DFT results

compound	space group	case	functional	remark	result	measured
BiNa₂Cs₄Sb	P6̄m2	-	r2SCAN+rVV10	-	distance to the next valence band 0.00 eV	-
PdCuAs	I4mm	-	r²SCAN	-	energy of formation -0.11 eV per atom	-
Zn in place of Al, Ga or In at the interface of In0.5Al0.5As on In0.5Ga0.5As(001)	-	1.44×10¹⁴ per cm²	r²SCAN	-	energy relative to the main interface site (in place of Ga, in the second atomic layer of In0.5Ga0.5As) 0.03 eV; energy relative to the main interface site (in place of In, in the interior of In0.5Al0.5As) 0.21 eV; energy relative to the main interface site (in place of Al, in the interior of In0.5Al0.5As) 0.15 eV	-
Nb₂CuS₆	C2/m	-	r2SCAN+rVV10	-	unscreened plasma energy of free electrons 1.86 eV; least unscreened plasma energy over polarisations 0.91 eV; lowest plasmon 9.47 eV; sunlight absorbed by an opaque piece 65 %; daylight through a 10 nm film 38 %; width of hyperbolic range 0.06 eV	-
ZrHfCO	R3m	-	HSE06	-	density of states within about 0.2 eV of the Fermi level 0.060 states/eV per atom	-
Ga₃Li₃SSe₅	Cm	-	BEEF-vdW	-	density of states within about 0.4 eV of the Fermi level 0.461 states/eV per atom	-
Mg₃Ca	P6₃/mmc	-	r²SCAN	-	volume 26.8 Å³ per atom	-
PdRuNiTa	Pmmm	-	r²SCAN	-	log moment slope with log volume 3.71; hydrostatic bulk modulus 250 GPa	-
rhombohedral YOF	R-3m	holes	PBEsol on HSE06 bands	At their thermal speed the carriers would travel less than 0.5 nm between collisions, so transport in bands, which the calculation assumes, doesn't hold	drift mobility at 300 K 4.3 cm²/(V s); weighted mobility at 300 K 110 cm²/(V s); diffusion coefficient at 300 K 0.11 cm²/s; momentum relaxation time at 300 K 6.8 fs; acoustic branches share of resistance to nearest 5 percent 5; conductivity mass at 300 K 2.8 m_e	-
AgK₅O₂Se	P4/mmm	-	r2SCAN+rVV10	-	electron density of states mass 1.9 m_e; effective density of conduction states at 300 K 6.8e+19 per cm³; distance to the next conduction band 1.76 eV; hole mass 3.3 m_e; hole density of states mass 6.6 m_e; effective density of valence states at 300 K 4.3e+20 per cm³	-
TaAlCaO₅	C2/c	substitutional Mg on the Al site (Mg_{Al}), in the growth that favours it most	r2SCAN with HSE06 band edges	-	formation energy with Fermi level at valence band top (charge 0) 2.35 eV; formation energy with Fermi level at valence band top (charge -1) 3.57 eV	-
Ca₂Sr₃Si₂N₆	C2/c	-	r²SCAN	-	field gradient Vzz (Ca) 5.39 ×10²¹ V/m²; field gradient's asymmetry (Ca) 0.34; quadrupole coupling size (Ca) 5.32 MHz; highest NQR line (Ca) 1.13 MHz; field gradient Vzz (Si) 3.08 ×10²¹ V/m²; field gradient's asymmetry (Si) 0.69	-
InAlS3	R32	-	LDA	doubtful: it includes the strain energy of another functional's geometry	energy of formation -0.92 eV per atom	-
In₃Zn₂	-	(100)-oriented slab, about 11 Å thick, with Al for the outermost In	HSE06	doubtful	density of states within about 0.2 eV of the Fermi level 0.414 states/eV per atom	-
bismuth pyrotitanate (Bi₂Ti₂O₇)	P2₁	temperature: 300	Boltzmann equation in r2SCAN	-	mean lattice thermal conductivity at 300 K by the Boltzmann equation in r2SCAN 1.37 W/(m K); lattice thermal conductivity in its worst direction at 300 K by the Boltzmann equation in r2SCAN 1.10 W/(m K); ratio of the best direction's lattice thermal conductivity to the worst's at 300 K by the Boltzmann equation in r2SCAN 1.68; mean width of the phonons, as a share of their frequency, in r2SCAN at 300 K 5.9 %; share of the lattice thermal conductivity that is tunnelling between modes in r2SCAN at 300 K 63 %	-
CuTe₃	Im3̄m	-	r2SCAN+rVV10	-	energy of formation 0.13 eV per atom	-
Tl2InCrBr6	P21/c	-	r2SCAN+U+rVV10	-	energy above hull 49 meV/atom; density 5.65 g/cm³; formation energy with spin-orbit coupling -0.872 eV/atom	-
Ca₄OS₃	Pmn2₁	-	PET-MAD-S 1.6 (machine-learned potential)	-	lowest optical phonon at the zone centre (negative if imaginary) 51.59 cm⁻¹	-
TmSrIO₆	P3̄1c	-	r²SCAN	-	hole mass (in the ab plane) 4.5 m_e; hole mass (along c) 9.1 m_e	-
PdF2	Pa-3	-	r²SCAN	-	volume 12.6 Å³ per atom	PdF2 (P42/mnm): volume = 13.64 Å³/atom (diffraction)
Bi₄Au₃Ce₃	I4̄3d	-	r2SCAN+rVV10	-	energy above hull 0.0 meV/atom; cohesive energy 4.30 eV/atom; density 11.35 g/cm³	-
HfGaN₂	P6₃/mmc	-	r²SCAN	-	theoretical least direct gap 1.98 eV	-
1T-hafnium ditelluride	P3̄m1	-	r2SCAN+D4	-	volume 31.5 Å³ per atom	-
ZrZnGa	F-43m	-	r²SCAN	-	volume 18.7 Å³ per atom	-